Calculated properties

We ran DFT-r2SCAN on NaIrPb [P4/nmm] and found that its density is 10.17 g/cm³, its energy above competing phases is 131 meV/atom, its cohesive energy is 3.72 eV/atom and its states at Fermi level is 0.17 per eV per atom.
When B2 MgAu [No. 221] is calculated with vdW-DF-cx, the volume is 17.4 Å³/atom. When it is measured, the volume is 17.48 Å³/atom (diffraction).
When a (11-20)-oriented film of MgZnO2 (~8 Å slab cut parallel to the {110} planes of the cubic parent structure) is calculated with DFT-PBE, the electron affinity is 3.49 eV.
We ran DFT-PBE on PtBe12 [No. 139] and found that its density is 4.59 g/cm³, its energy above competing phases is 119 meV/atom, its cohesive energy is 3.96 eV/atom and its states at Fermi level is 0.13 per eV per atom. In the lab, it shows a density of 4.521 g/cm³ (X-ray density).
When Fe3GeO6 [No. 5] is calculated with r²SCAN+U, the computed band gap is 0.00 eV.
When Gd6InSn [No. 225] is calculated with DFT-r2SCAN, the largest atomic moment is 7.61 μB, the magnetisation is 2.37 T, the size of the spin polarisation at Fermi level is 27 % and the lead of parallel spins over the best other order is 68 meV per magnetic atom.
We ran TASK on Hg2BeSTe2 [Imm2] and found that its hole mass (harmonic mean over directions) is 0.165 m_e.
We ran PET-OMat-S+D3(BJ) (machine-learned potential) on a sheet of PbTiCl3I3 [P3] (1 layer) and found that its cleavage energy is 0.18 J/m2.
When K2NiF4-type Sr2CoO4 is calculated with r²SCAN+U, the density is 5.38 g/cm³, the energy above competing phases is 5 meV/atom and the states at Fermi level is 0.09 per eV per atom.
When Cs4I3Br [No. 229] is calculated with DFT-PBE, the mean electron effective mass is 0.29 m_e.
We ran PET-MAD-S 1.6 (machine-learned potential) on MgCNi3 [Pm-3m] and found that its lowest optical phonon at the zone centre (negative if imaginary) is 159.8 cm⁻¹.
We ran r²SCAN+rVV10 on Cr2SI2 [No. 70] and found that its density is 4.39 g/cm³, its energy above competing phases is 84 meV/atom and its cohesive energy is 3.33 eV/atom.
When RuCoSi2 [No. 123] is calculated with DFT-PBEsol, the resistivity times mean free path, ρλ (mean over directions) is 12.15 10⁻¹⁶ Ω m², the resistivity times mean free path, ρλ (in the basal plane) is 9.806 10⁻¹⁶ Ω m², the resistivity times mean free path, ρλ (along c) is 23.26 10⁻¹⁶ Ω m², the Poisson's ratio (Hill average) is 0.343, the longitudinal speed of sound in a polycrystal is 6.893 km/s and the transverse speed of sound in a polycrystal is 3.368 km/s.
When TaSiAs [No. 129] is calculated with r²SCAN+rVV10, the density is 9.84 g/cm³, the energy above competing phases is -50 meV/atom, the cohesive energy is 5.98 eV/atom and the states at Fermi level is 0.24 per eV per atom.
We ran DFT-PBE on SrBiO2Br [P21/m] and found that its net magnetic moment is 0.00 μB/atom.
When NaSr3BiO6 [No. 167] is calculated with WC (remark: doubtful), the hole mass (harmonic mean over directions) is 2.448 m_e.
When Cs2Te [No. 136] is calculated with DFT-PBE, the density is 2.94 g/cm³, the energy above competing phases is 93 meV/atom and the cohesive energy is 2.23 eV/atom. When Cs2Te (Pnma) is measured, the density is 4.3 g/cm³ (pycnometric).
We ran DFT-r2SCAN on TlTaWO6 [No. 46] and found that its density is 7.82 g/cm³, its energy above competing phases is -27 meV/atom and its cohesive energy is 6.35 eV/atom.
When Al3PSe3 [Pc] is calculated with DFT-HSE06, the volume is 23.7 Å³/atom.
When C15 CaAl2 [Fd-3m] is calculated with DFT-PBEsol, the density of states within about 0.2 eV of the Fermi level is 0.475 states/eV per atom.
When FeF2·2H2O [No. 12] is calculated with r²SCAN+rVV10, the computed band gap is 1.36 eV.
When Rb2HfF6 [No. 164] is calculated with DFT-r2SCAN, the density is 4.99 g/cm³, the energy above competing phases is -21 meV/atom and the cohesive energy is 5.16 eV/atom.
We ran DFT-r2SCAN on KLiBr2 [No. 36] (remark: without LO-TO splitting) and found that its highest zone-center phonon frequency is 359 cm-1.
When B2 TiRu [No. 221] ((001) plane strained biaxially by +1%) is calculated with DFT-r2SCAN, the density of states within about 0.2 eV of the Fermi level is 0.239 states/eV per atom, the mean Fermi velocity is 6.555 10⁵ m/s, the Drude plasma energy (mean over directions) is 4.642 eV, the Drude plasma energy (in the basal plane) is 4.613 eV, the Drude plasma energy (along c) is 4.698 eV and the resistivity times mean free path, ρλ (mean over directions) is 16.72 10⁻¹⁶ Ω m².